## orthorhombic CoTa2As (Amm2)
r2SCAN results
g(EF): 0.52 per eV per atom

## Mo4GaAlC2 (P-6m2)
r2SCAN results
optical reflectivity R at 450 nm: 41 %
optical reflectivity R at 550 nm: 44 %
optical reflectivity R at 633 nm: 60 %
optical reflectivity R at 650 nm: 62 %

## monoclinic NiPt2Nb (C2/m)
HSE06 results
theoretical bandgap: 0.00 eV

## monoclinic AlSc2Ge2 (C2/m)
r2SCAN results
Bader volume averaged over Sc sites: 12.3 Å3
Bader volume averaged over Al sites: 12.4 Å3
Bader volume averaged over Ge sites: 27.6 Å3

## AlH3 (Fd-3m)
r2SCAN results
Al RMS displacement per axis at 0 K: 0.054 angstrom
H RMS displacement per axis at 0 K: 0.137 angstrom

## orthorhombic AuEr (Cmcm)
r2SCAN results
ΔEf: -1.00 eV per atom

## cubic VCu3Te4 (P-43m), temperature: 300
r2SCAN results
κL along c at 300 K (r2SCAN-BTE): 6.45 W/mK

## triclinic InPtF6 (P-1), Li_i^0 defect, 32-atom supercell, elemental reference states
PBEsol results
energy of formation: -3.27 eV

## cubic InN (F-43m), +2.4% [111] uniaxial strain
LDA results
average volume per atom: 15.3 Å^3/atom
experiment: unstrained InN (P63mc): volume 15.39 Å³/atom (diffraction)

## scheelite NbLuO4, Mn_Nb defect
r2SCAN with HSE06 band edges results
remark: further charges may be stable
transition level ε(−1/−2) measured from the VBM: 3.15 eV
transition level ε(−1/−2) measured down from the CBM: 2.20 eV
transition level ε(−2/−3) measured from the VBM: 3.36 eV
transition level ε(−2/−3) measured down from the CBM: 1.99 eV

## O66.67Sn33.33 glass, Ta_Sn defect, averaged over sites
HSE06 results
remark: this method failed its lab check; a learned potential made the glass; only 1 of 6 sites gave a value
transition level ε(+1/0) measured from the VBM: 2.79 eV
transition level ε(+1/0) measured down from the CBM: -0.49 eV
transition level ε(0/−1) measured from the VBM: 2.76 eV
transition level ε(0/−1) measured down from the CBM: -0.47 eV
transition level ε(+1/−1) measured from the VBM: 2.78 eV
transition level ε(+1/−1) measured down from the CBM: -0.48 eV

## triclinic BaAl2P4O14 (P-1), O_i defect
r2SCAN with HSE06 band edges results
transition level ε(−1/−2) measured from the VBM: 3.83 eV
transition level ε(−1/−2) measured down from the CBM: 3.64 eV